First-principles data

Compound & Symmetry & Case & Method & Mean linear thermal expansivity at 300 K [ppm/K] & Grüneisen parameter at 300 K & C_p(300 K) [J/(mol K)] & Entropy S at T = 298.15 K [J/(mol K)] & lab value \\
\hline
rock-salt RbF & Fm-3m & - & PBE & 39.08 & 1.704 & 51.24 & 83.88 & linear thermal expansion coefficient = 27.5 10⁻⁶/K (295 K), Grüneisen parameter = 1.4 (298 K, thermodynamic Grüneisen parameter), heat capacity = 12.062 cal/(mol K) (298 K), standard entropy = 75.3 J/(mol K) (rock-salt, 298 K) \\
cubic boron arsenide (BAs) & F-43m, #216 & - & PET-OMAD-S (machine-learned potential) & 3.868 & 0.736 & 34.80 & 33.14 & linear thermal expansion coefficient = 3.85 10⁻⁶/K (zinc blende, 298 K, temperature-dependent X-ray diffraction), Grüneisen parameter = 0.82 (295 K, from measured expansion), heat capacity = 32.382 J/(mol K) (298.15 K), standard entropy = 31.5 J/(mol K) (298 K) \\
Al2SbAs & P-4m2 & - & PBE & 5.131 & 0.624 & 90.64 & 123.00 & - \\
Cd₄TeS₃ & P-43m, #215 & - & PBEsol & 4.337 & 0.497 & 188.56 & 314.80 & - \\
rock-salt lithium chloride (LiCl) & - & - & PET-OMAD-S (machine-learned potential) & 46.58 & 2.072 & 49.94 & 58.06 & linear thermal expansion coefficient = 44 10⁻⁶/K, Grüneisen parameter = 1.81 (NaCl structure, from thermal data), heat capacity = 47.99 J/(mol K) (298 K), standard entropy = 59 J/(mol K) (298 K) \\
body-centered cubic metallic lithium (Li) & - & at 3 GPa & PET-OMAD-S (machine-learned potential) & 22.95 & 0.706 & 22.35 & 25.81 & Li (Im-3m) at ambient pressure: linear thermal expansion coefficient = 46 10⁻⁶/K (298 K, CRC Handbook value); Li (Na type (bcc), Im-3m) at ambient pressure: standard entropy = 29.1 J/(mol K) (298 K); Li (bcc, Im-3m) at ambient pressure: Grüneisen parameter = 0.9, heat capacity = 24.77 J/(mol K) (293.15 K) \\
β-LiAg & Pm-3m, #221 & - & PBE & 34.81 & 1.850 & 48.26 & 70.96 & - \\
HfTi3H8 & I4/mmm & - & PBEsol & 5.655 & 1.192 & 113.58 & 121.7 & - \\
CaMg2Sb2 & C2/m & - & PBEsol & 14.04 & 1.268 & 120.10 & 180.55 & - \\
AlB2-type magnesium diboride (MgB2) & - & - & PBEsol & 8.231 & 1.291 & 49.26 & 34.23 & linear thermal expansion coefficient = 8.3 10⁻⁶/K (298 K, approximate value), heat capacity = 11.43 cal/(mol K) (293 K), standard entropy = 8.6 cal/(mol K) (298 K) \\
LiF & Fm-3m & - & PET-OMAD-S (machine-learned potential) & 32.94 & 1.858 & 42.96 & 36.16 & linear thermal expansion coefficient = 33.2 10⁻⁶/K (293 K), Grüneisen parameter = 1.59, heat capacity = 40.2 J/(mol K) (300 K), standard entropy = 36 J/(mol K) (cubic) \\
Zn4Te3Se & P-43m & - & PET-OMAD-S (machine-learned potential) & 7.915 & 0.818 & 192.80 & 320.40 & - \\
CuRh & P4/mmm, #123 & - & PBEsol & 10.68 & 2.165 & 50.24 & 66.66 & - \\
AlSb (aluminum antimonide) & - & - & LDA & 3.926 & 0.502 & 45.50 & 65.72 & linear thermal expansion coefficient = 4.1 10⁻⁶/K, Grüneisen parameter = 0.6 (high-temperature value, thermal expansion), heat capacity = 48.4 J/(mol K) (zincblende), standard entropy = 15.36 cal/(mol K) (298 K) \\
Cu (copper) & - & at 6 GPa & PBEsol & 11.74 & 1.935 & 23.91 & 29.88 & Cu (Fm-3m) at ambient pressure: Grüneisen parameter = 2.01 (adiabatic decompression), heat capacity = 24.5 J/(mol K) (300 K), standard entropy = 33.2 J/(mol K) (298.15 K, evaluated compilation); Cu (fcc, Fm-3m) at ambient pressure: linear thermal expansion coefficient = 16.6 10⁻⁶/K (293 K) \\
B1 yttrium antimonide (YSb) & - & - & PET-OMAD-S (machine-learned potential) & 10.45 & 1.484 & 49.00 & 78.80 & - \\